DFT results

crystal & space group & system & method & remark & result & expt. \\
\hline
AgZn$_{2}$F$_{6}$ & #136 & - & r2SCAN meta-GGA & - & mean spins with what they induce (Ag) 1 μB & - \\
hafnium(IV) silicate & #141 & - & HSE06 hybrid DFT & - & lattice constant a 6.560 Å; lattice constant c 5.946 Å; density 7.024 g/cm³; mean distance to the nearest neighbour 1.703 Å; mean distance from Si to its 4 nearest neighbours 1.621 Å & a = 6.58, c = 5.98 Å (hafnon, zircon type, X-ray diffraction), density 7 g/cm³ (hafnon, zircon type) \\
Sr$_{3}$IrAg & #12 & 193Ir Mössbauer parameters & r2SCAN meta-GGA & - & isomer shift against Ir metal (Ir) 2.21 mm/s & - \\
Sr6TeS4Se & C2/m & at 1.5 GPa & SCAN & - & hole mass (harmonic mean over directions) 0.532 m_e & - \\
PdGeSeS$_{2}$ & #12 & N atom occupying a Se lattice site & r²SCAN+rVV10 with HSE06 band edges & - & zero phonon line (hole capture at charge -1) 1.34 eV; relaxation energy (hole capture at charge -1) 0.36 eV; mean phonon energy (hole capture at charge -1) 38 meV; lower bound on the Huang Rhys factor (hole capture at charge -1) 9.4; classical barrier to nonradiative capture (hole capture at charge -1) 0.68 eV; emission peak if radiative (hole capture at charge -1) 0.98 eV & - \\
CaPt$_{2}$Sn & #194 & - & r2SCAN meta-GGA & - & reflectance (450 nm) 45 %; reflectance (550 nm) 53 %; reflectance (633 nm) 55 %; reflectance (650 nm) 57 % & - \\
Ca2MnSbO6 & P21/m & - & r²SCAN+U & - & Neel temperature 25 K; mean field temperature 38 K; Curie Weiss temperature 25 K; magnon bandwidth 7.3 meV; fastest magnon speed 1.3 km/s; slowest magnon speed 0.52 km/s & - \\
Sc$_{2}$FeCuC & #123 & - & r2SCAN meta-GGA & - & mean Bader charge (Sc) 1.61 e; mean Bader charge (Fe) -0.01 e; mean Bader charge (Cu) -1.32 e; mean Bader charge (C) -1.89 e & - \\
Hg7O3Cl2 & Pbcm & +1% biaxial strain in the (001) plane & DFT-LDA & doubtful: it relaxed to a cell whose proportions differ from the given one's by over 8% & volume 21.0 Å³ per atom & unstrained Hg7O3Cl2 (Pbcm): volume 22.09 Å³/atom (diffraction) \\
Fe$_{3}$Al$_{4}$ & #12 & - & r2SCAN meta-GGA & - & log moment slope with log volume 0.94; hydrostatic bulk modulus 131 GPa & - \\
amorphous silicon aluminum oxide (Al/(Si+Al) = 0.08) & - & - & HSE06 hybrid DFT & a learned potential made the glass & calculated gap with tail states 6.463 eV & - \\
C$_{18}$H$_{16}$ClN$_{3}$O$_{2}$ & #2 & - & r²SCAN+rVV10 & - & energy of formation -0.11 eV per atom & - \\
CaHClF$_{2}$ & #11 & - & r2SCAN meta-GGA & - & hole mass (along a) 1.1 m_e; hole mass (along b) 1.4 m_e & - \\
PdBiSb & #31 & - & r²SCAN+rVV10 & - & interband ε2 (0.5 eV) 43; interband ε2 (0.75 eV) 41; interband ε2 (1 eV) 34; interband ε2 (1.25 eV) 32; interband ε2 (1.5 eV) 34; interband ε2 (2 eV) 31 & - \\
SrPdGe & #198 & - & r2SCAN meta-GGA & - & elastic constant (C11) 80.8 GPa; elastic constant (C12) 61.5 GPa; elastic constant (C44) 27.0 GPa & - \\
SnHgCu2Te3S & #8 & - & r²SCAN+rVV10 & - & states at Fermi level with spin-orbit coupling 0.015 per eV per atom & - \\
BaIrRhO$_{6}$ & #149 & - & LAK & doubtful: the average over energy may be far from the value at the Fermi level itself, and can even change the other way & density of states within about 0.2 eV of the Fermi level 0.379 states/eV per atom & - \\
Ca$_{2}$NpHfN$_{4}$ & #10 & - & r2SCAN meta-GGA & - & volume 14.1 Å³ per atom & - \\
Sr$_{2}$Sn$_{3}$O$_{8}$ & #12 & - & r2SCAN meta-GGA & - & mean electron mass 0.36 electron masses & - \\
RbLiCl$_{2}$ & #63 & - & GGA-PBEsol & - & energy of formation -1.94 eV per atom & - \\
TmAcNpO$_{6}$ & #163 & - & r2SCAN meta-GGA & - & site moments without 4f moments (Np) 1.02 μB; site moments without 4f moments (O) -0.04 μB & - \\
vacancy-ordered double perovskite Rb2SeBr6 & Fm-3m & +2.4% uniaxial strain along [111] & TASK & - & calculated band gap 2.67 eV & - \\
La$_{6}$IrO$_{12}$ & #148 & - & r2SCAN meta-GGA & - & free path beyond which half of the heat is carried at 300 K by the Boltzmann equation in r2SCAN 37.6 nm; share of the heat-carrying phonons' scattering that is by four-phonon collisions at 300 K by the Boltzmann equation in r2SCAN 4.8 %; share of the lattice thermal conductivity in r2SCAN at 300 K that is left in grains of 50 nm 57.5 % & - \\
Sb$_{2}$Se$_{2}$BrCl & #156 & - & HSE06 hybrid DFT & - & calculated least direct gap 1.33 eV; calculated band gap with spin-orbit coupling 1.14 eV; calculated least direct gap with spin-orbit coupling 1.19 eV & - \\
Cu$_{2}$In$_{3}$Al & #123 & - & r2SCAN meta-GGA & - & spin polarisation of the current, negative for the minority spin 0.00 %; lowest plasma frequency of any direction 7.54 eV; highest plasma frequency of any direction 8.10 eV; resistivity times mean free path 10.2 10⁻¹⁶ Ω m²; resistivity times mean free path, along the best axis 9.7 10⁻¹⁶ Ω m²; resistivity times mean free path, along the worst axis 11.1 10⁻¹⁶ Ω m² & - \\
TiSn(PO$_{4}$)$_{2}$ & #11 & temperature: 300 K & r2SCAN meta-GGA & - & lattice thermal conductivity 2.9 W/(m K); isotopically pure lattice thermal conductivity 2.9 W/(m K); lattice thermal conductivity in 100 nm grains 2.3 W/(m K); lattice thermal diffusivity 1.4 mm²/s; isochoric heat capacity 2.04 MJ/(m³ K); heat capacity weighted anharmonic linewidth percent of frequency 2.4 & - \\
Mg3Pd2Pt & P-3m1 & - & r2SCAN meta-GGA & - & unscreened plasma energy of free electrons 6.20 eV; lowest plasmon 15.02 eV; plasmonic quality −ε1/ε2 at 633 nm 0.97; sunlight absorbed by an opaque piece 25 %; daylight through a 10 nm film 37 %; width of hyperbolic range 0.00 eV & - \\
Ti3GaO & Pm-3m & - & GGA-PBEsol & the magnetic order is undecided & largest atomic moment 0.20 μB; magnetisation 0.19 T; size of the spin polarisation at Fermi level 19 %; lead of parallel spins over the best other order 3 meV per magnetic atom & - \\
KPbHgCl5 & C2/c & - & r²SCAN+rVV10 & - & calculated least direct gap with spin-orbit coupling 2.77 eV & - \\
V$_{3}$Cr$_{3}$Sb$_{2}$ & #155 & at the lattice parameters of V$_{3}$Mo$_{3}$Sb$_{2}$ & PBEsol+DMFT & - & largest lasting moment of a d shell in the paramagnet 0.764 μB; largest instantaneous moment of a d shell 2.301 μB; mass enhancement of the quasiparticles 1.658 & - \\
Mn$_{3}$Cr$_{3}$W$_{2}$O$_{16}$ & #1 & - & r²SCAN+U & - & bulk modulus 126 GPa & - \\
NiMn$_{3}$Cr$_{2}$(PO$_{4}$)$_{6}$ & #1 & - & r²SCAN+U & - & field gradient Vzz (Ni) 0.97 ×10²¹ V/m²; field gradient's asymmetry (Ni) 0.56; quadrupole coupling size (Ni) 3.79 MHz; highest NQR line (Ni) 1.99 MHz & - \\